When Sn3O4 (P21/c) (-0.75% uniaxial strain along [001]) is calculated with DFT-HSE06, the theoretical direct gap Eg,dir is 2.765 eV.
When the BaGaTaO5 (010) surface (C2/c) (d_slab = 9.4 Å) is calculated with DFT-HSE06, the theoretical direct gap Eg,dir is 2.865 eV.
We ran DD-r2SCANH+SOC on Sr2P2O2S3 (C2/m) and found that its theoretical direct gap Eg,dir is 1.885 eV.
We ran evGW0@r2SCAN on Rb4HgP2 (R-3m) and found that its theoretical direct gap Eg,dir is 1.904 eV.
When Li2UO4 (I4/mmm) is calculated with DFT-r2SCAN, the theoretical direct gap Eg,dir is 2.467 eV.
We ran RS-DDH on C16H28N2O2Hg (C2) (remark: doubtful: the k-mesh, or the interpolation on it, may be too coarse) and found that its theoretical direct gap Eg,dir is 6.545 eV.
We ran HSE06+D3 on SeTe2 (P1) and found that its theoretical direct gap Eg,dir is 1.234 eV.
When HgZn2SeTe2 (Imm2) (+0.5% axial strain in the [010] direction) is calculated with DFT-HSE06, the theoretical direct gap Eg,dir is 1.048 eV, the ΔE vs. the undeformed cell is 0.134 meV/atom and the uniaxial stress σ (positive in tension) is 0.295 GPa.
When C5H3I2N (Fmm2) (+1.5% axial strain in the [100] direction) is calculated with DD-RSH-CAM, the theoretical direct gap Eg,dir is 5.944 eV.
We ran DD-r2SCANH on InGaTe3 (Cmc21) and found that its theoretical direct gap Eg,dir is 1.342 eV.
When LaNa2BiS4 (P2/m) (keeping the LaAg2BiS4 lattice) is calculated with DFT-HSE06, the theoretical direct gap Eg,dir is 2.841 eV.
When InGaAl5P7 (R3m) is calculated with DFT-HSE06, the theoretical direct gap Eg,dir is 2.377 eV, the Voigt–Reuss–Hill shear modulus is 48.84 GPa, the Hill Young's modulus EH is 123.3 GPa, the C11 is 160.2 GPa, the C12 is 53.96 GPa and the C13 is 44.64 GPa.
We ran DFT-PBEsol on MgZnCd2Te4 (Cm) (+3% isotropic strain within the (010) plane) and found that its theoretical direct gap Eg,dir is 0.732 eV.
When Li3TaO4 (C2/m) is calculated with HISS, the theoretical direct gap Eg,dir is 5.273 eV. Experiment gives Li3TaO4 (alloy, Fm-3m) a smallest direct gap of 4.95 eV (diffuse reflectance).
When Ag2InF5 (Immm) is calculated with DFT-HSE06, the theoretical direct gap Eg,dir is 2.804 eV.
We ran AM05 on GaSbO4 (F-43m) and found that its theoretical direct gap Eg,dir is 2.051 eV.
We ran DFT-PBEsol on Ca2BiInS5 (Cmc21) (under 4 GPa pressure) and found that its theoretical direct gap Eg,dir is 1.716 eV.
When SiSSe (C2/m) (-3% isotropic strain within the (001) plane) is calculated with HSE06+D3, the theoretical direct gap Eg,dir is 3.691 eV, the ΔE vs. the undeformed cell is 10.65 meV/atom and the average in-plane normal stress (+ tensile, − compressive) is -2.055 GPa.
We ran HSE12 on 4H-SiC (P63mc) and found that its theoretical direct gap Eg,dir is 4.744 eV. As measured, SiC (3C, F-43m) has a smallest direct gap of 5.8 eV (X5v-X1c critical point transition, assigned with band calculation, reflectivity).
We ran DFT-HSE06 on CdZn3Se2Te2 (R3m) (+1.5% axial strain in the [11-20] direction) and found that its theoretical direct gap Eg,dir is 0.856 eV, its ΔE vs. the undeformed cell is 1.116 meV/atom and its uniaxial stress σ (positive in tension) is 0.861 GPa.
We ran DFT-HSE06 on Rb2Au2SeS5 (C2) (on the lattice of K2Au2SeS5) and found that its theoretical direct gap Eg,dir is 2.908 eV.
We ran DFT-HSE06 on NaYS2 (P-3m1) and found that its theoretical direct gap Eg,dir is 4.045 eV.
We ran PBEsol+SOC on GaAl3As2P2 (Pm) (-4.5% axial strain in the [010] direction) and found that its theoretical direct gap Eg,dir is 0.949 eV.
When the BaZrO3 (10-10) surface (R-3c) (d_slab = 5.1 Å) is calculated with DFT-HSE06, the theoretical direct gap Eg,dir is 4.210 eV. Experimentally, bulk BaZrO3 (cubic perovskite, Pm-3m) has a smallest direct gap of 4.86 eV (UV-visible transmittance).